First-principles data

HSE06 gives Rb$_{2}$Mg$_{3}$Br$_{8}$ in No. 12 a calculated band gap of 5.13 eV.
HSE06 gives MnPd$_{2}$F$_{8}$ in No. 15 a calculated least direct gap of 2.24 eV.
r2SCAN+rVV10 predicts that ordered Sr$_{0.5}$Ca$_{0.5}$SnTe$_{2}$ in No. 10 has a gap slope with pressure of -21.7 meV/GPa, a calculated gap slope with log volume of 0.91 eV, a calculated least direct gap slope with log volume of 0.91 eV and a hydrostatic bulk modulus of 41.9 GPa.
r2SCAN+rVV10 predicts that C3H5Cl3MnN2 in C2/c has an elastic constant (C46) of -1.2 GPa.
r2SCAN gives LaIrGe in No. 109 an electron phonon coupling lambda of 0.37, a three lowest branches share of lambda of 36 %, a superconducting temperature of 0.00 K, a superconducting temperature anisotropic of 0.00 K, a Sommerfeld coefficient with phonon enhancement of 3.0 mJ/(K² mol of formula units) and a states of both spins at Fermi level of 0.31 per eV per atom. When LaIrGe (I41md) is measured, the superconducting temperature is 1.64 K (tI12 (LaPtSi)).
r2SCAN predicts that Hf$_{2}$Pt$_{9}$Zn in No. 123 has a unscreened plasma energy of free electrons of 3.52 eV, a least unscreened plasma energy over polarisations of 3.35 eV, a sunlight absorbed by an opaque piece of 43 %, a daylight through a 10 nm film of 10 %, a width of hyperbolic range of 0.00 eV and a mean interband ε2 from 800 to 2500 nm of 25.
r2SCAN predicts that Fe$_{6}$Al$_{2}$B in No. 189 has a nearest neighbours (Fe–B) of 2.11 Å and a nearest neighbours (Fe–Al) of 2.50 Å.
r2SCAN predicts that BaRh$_{6}$Si$_{4}$ in No. 187 has a volume of 15.1 Å³ per atom.
r2SCAN+rVV10 gives ordered Ba$_{3}$AsI$_{0.5}$Br$_{1.5}$ in No. 12 a nearest neighbours (Ba–As) of 3.15 Å, a nearest neighbours (Ba–Br) of 3.28 Å and a nearest neighbours (Ba–I) of 3.44 Å.
r2SCAN+rVV10 predicts that NiRhTe$_{4}$ in No. 12 has an elastic constant (C46) of -10.2 GPa.
r2SCAN gives CaPt$_{6}$Al$_{12}$ in No. 166 a plasma frequency of 1.77 eV, a rms Fermi velocity of 3.87 ×10⁵ m/s, a resistivity times mean free path of 66.3 ×10⁻¹⁶ Ω m², a lowest plasma frequency of 1.67 eV, a highest plasma frequency of 1.95 eV and a resistivity times mean free path along best axis of 55.1 ×10⁻¹⁶ Ω m².
r2SCAN gives Ti4SbN2S in P-6m2 a bulk modulus of 172 GPa.
r2SCAN predicts that α-cristobalite GeO$_{2}$ in No. 92 ((100) plane strained biaxially by +2.4%) has a volume of 15.3 Å³ per atom. As measured, unstrained GeO2 (P42/mnm) has a volume of 9.22 Å³/atom (diffraction).
r2SCAN+rVV10 predicts that SrYbCd2Bi4 in I4mm has a reflectance (450 nm) of 56 %, a reflectance (550 nm) of 48 %, a reflectance (633 nm) of 45 % and a reflectance (650 nm) of 45 %.
r2SCAN+U gives Ac3BiFe4O12 in R3 a net moment of 0.00 μB per atom.
HSE06+D3(BJ) gives S on the Br site in ThBrCl in No. 11 (substitution level 1/8) a substitution energy of 0.23 eV.